DFT results

Formula; Space group; lab value; Functional; Volume [Å³ per atom]
Ca2MgSnCl8; P2/m, monoclinic; -; r²SCAN+rVV10; 26
AlTa3O6; P6322, hexagonal; -; DFT (r2SCAN); 11
Sn3PtS4Se2Te2; P1, triclinic; -; rev-vdW-DF2; 25
Hf5ZrC; Cm, monoclinic; -; DFT-PBEsol; 20
CsKCaH4; I4mm, tetragonal; -; DFT (r2SCAN); 22
Cd3ZnS3Te; Pm, monoclinic; -; SevenNet-0 (machine-learned potential); 27
Cs3MnBr5; I4/mcm, tetragonal; volume = 39.83 Å³/atom (diffraction); DFT (r2SCAN); 40
CeNiSi; I41md, tetragonal; -; DFT-PBEsol; 18